| compound | space group | case | experiment | functional | remark | result |
|---|---|---|---|---|---|---|
| ScNbPt2Sn2 | Pmn21, orthorhombic | valence-band holes | - | r²SCAN with spin–orbit coupling | The undoped crystal's own electrons and holes change the coefficient by 10 μV/K or more up to 10¹⁸ per cm³ at 600 K and up to 10¹⁹ at 900 K, and the second set's often at heavier doping and lower temperature too. Those values, of which some even have their sign reversed, hang on the gap, and on giving electrons and holes the same relaxation time. HSE06 gives these bands a gap of 0.88 eV | Seebeck coefficient at 300 K and a carrier concentration of 1e+18 cm⁻³ 548 μV/K; Seebeck coefficient at 300 K and a carrier concentration of 1e+19 cm⁻³ 350 μV/K; Seebeck coefficient at 300 K and a carrier concentration of 1e+20 cm⁻³ 158 μV/K; Seebeck coefficient at 300 K and a carrier concentration of 1e+21 cm⁻³ 30 μV/K |
| Sc2SiTe | R-3m, rhombohedral | - | - | r²SCAN+rVV10 | - | heat of formation -1.09 eV atom⁻¹ |
| CuGaSe2 (110) with a CuInS2 (110) overlayer | - | - | - | HSE06 | this method missed its lab check | conduction band offset ΔE_c (positive if lower in CuGaSe2) -0.43 eV |
| Ta6Nb2Au | C2/m, monoclinic | - | - | r²SCAN | - | perceptual lightness L* 83; colour parameter a* 1; b* (CIELAB color) 8; C* 8 |
| CaSc4Zn5 | P4/mmm, tetragonal | - | - | r²SCAN | - | nearest-neighbour Sc–Zn distance 2.83 angstrom; nearest-neighbour Ca–Zn distance 3.15 angstrom |
| Mo2RuNi | I4/mmm | - | - | r²SCAN | - | density of states within about 0.2 eV of the Fermi energy 0.508 states/eV per atom; mean Fermi velocity ⟨v_F⟩ 6.524 10⁵ m/s; Drude plasma energy ħω_p averaged over directions 6.837 eV; intraband plasma frequency ω_p (E ∥ ab) 7.219 eV; unscreened plasma frequency along c 6.001 eV; orientation-averaged ρλ product 7.795 10⁻¹⁶ Ω m² |
| silver phosphate (Ag3PO4) | Pmn21, orthorhombic | electrons in the conduction band | - | r²SCAN with spin–orbit coupling | The undoped crystal's own electrons and holes change the coefficient by 10 μV/K or more up to 10¹⁸ per cm³ at 600 K and up to 10¹⁹ at 900 K, and the second set's often at heavier doping and lower temperature too. Those values hang on the gap, and on giving electrons and holes the same relaxation time. r2SCAN usually makes a gap too narrow. HSE06 gives these bands a gap of 1.85 eV | Seebeck coefficient at 600 K and a carrier concentration of 1e+18 cm⁻³ -456 μV/K; Seebeck coefficient at 600 K and a carrier concentration of 1e+19 cm⁻³ -277 μV/K; Seebeck coefficient at 600 K and a carrier concentration of 1e+20 cm⁻³ -110 μV/K |
| CdHfN2 | R-3m, rhombohedral | - | - | r²SCAN | without LO-TO splitting | ω_max(Γ) 614 cm⁻¹ |
| Hg3CrO5 | Pca21 | - | - | r²SCAN+U | - | average Hg Bader charge 0.81 e; average Cr Bader charge 2.17 e; average O Bader charge -0.92 e |
| Mo3MnAl2C2 | P3m1 | - | - | r²SCAN | - | shear modulus 116 GPa; modulus of elasticity 287 GPa; Poisson coefficient 0.23; density 6.84 g/cm³; K 180 GPa; universal anisotropy 0.14 |
| BaMn2PN | Cmcm | - | - | r²SCAN with spin–orbit coupling | - | magnetocrystalline anisotropy constant 0.53 MJ/m³; MCA energy 0.15 meV per magnetic atom |
| SrB4O7 | Pmn21 | - | optical gap 10.33 eV (orthorhombic Pmn21, optical absorption edge) | GW (G₀W₀@r²SCAN) | - | theoretical smallest direct band-gap energy E_g,dir 11.23 eV; quasiparticle weight at the valence band maximum 0.82; Z factor at the conduction band edge 0.87; theoretical band gap in the presence of spin-orbit coupling 10.84 eV; theoretical smallest direct gap including spin–orbit coupling (SOC) 11.23 eV |
| TlNiNpSe3 | P21/m, monoclinic | - | - | r²SCAN+rVV10 | - | total magnetic moment per atom 0.00 μB/atom |
| TiGe2/3C-SiC (001) contact | - | - | - | r²SCAN with HSE06 band edges | this method failed its lab check | Schottky barrier Φ_n 0.40 eV; Schottky barrier Φ_p 1.82 eV |
| HfMoAl | Pnma, orthorhombic | - | - | r²SCAN | - | absorptive part of the interband relative permittivity at 0.5 eV 54; absorptive part of the interband relative permittivity at 0.75 eV 37; absorptive part of the interband relative permittivity at 1 eV 31; absorptive part of the interband relative permittivity at 1.25 eV 30; absorptive part of the interband relative permittivity at 1.5 eV 26; absorptive part of the interband relative permittivity at 2 eV 23 |
| C13H14Cl2CoN2 | P21/m, monoclinic | - | - | r²SCAN+rVV10 | - | absolute value of eQV_zz/h at the cobalt nucleus 63.9 MHz; highest-frequency Co NQR line 13.0 MHz |
| Pd2AuF6 | C2/m, monoclinic | - | - | r²SCAN+rVV10 | - | single-crystal elastic constant C44 8.6 GPa; single-crystal elastic constant C55 16.3 GPa; single-crystal elastic constant C66 18.7 GPa; single-crystal elastic constant C15 18.3 GPa; single-crystal elastic constant C25 -2.3 GPa; single-crystal elastic constant C35 2.0 GPa |
| NpHICl | R3m | - | - | r²SCAN+rVV10 | - | 6d-projected electron count per Np site in the occupied bands 1.9; 5f-projected electron count per Np site in the occupied bands 4.2; band center ε_5f − E_VBM of occupied Np states -0.14 eV; 1s-projected electron count per H site in the occupied bands 1.1; band center ε_1s − E_VBM of occupied H states -3.35 eV; 5p-projected electron count per I site in the occupied bands 5.1 |
| Co3O4 (100) covered by Cu2HgGeS4 (001) | - | - | - | r²SCAN+rVV10 | - | interfacial work of separation 1.80 J/m^2; d_min (film–substrate) 1.91 angstrom; interface dipole Δ -0.516 eV |
| AgIn3P2Se2 | P-4m2 | - | - | r²SCAN+rVV10 and r²SCAN | - | single-crystal elastic constant C11 99.6 GPa; single-crystal elastic constant C12 33.4 GPa; single-crystal elastic constant C13 52.2 GPa; single-crystal elastic constant C33 81.4 GPa; single-crystal elastic constant C44 21.9 GPa; single-crystal elastic constant C66 13.1 GPa |
| ordered Rb0.25K0.75Li3SiO4 | I4/m, tetragonal | (211) slab | - | r²SCAN | may be polar | surface energy 0.75 J/m^2 |
| Na2H11PO8 | Pmn21, orthorhombic | under uniaxial strain of +3% in the [100] direction | unstrained Na2H11PO8 (Pmn21): volume 9.72 Å³/atom (diffraction) | r²SCAN+D3(BJ)-ATM | - | volume per atom 9.4 A^3/atom |
| RbErZnSe3 | Cmcm, orthorhombic | (130) slab | - | r²SCAN | - | surface energy 0.35 J/m^2 |
| InAl4P3As2 | R3m | - | - | PET-OMAD-S+D3(BJ) (machine-learned potential) | - | minimum optical phonon frequency ω_min at the Γ point (imaginary modes negative) 42.51 cm⁻¹ |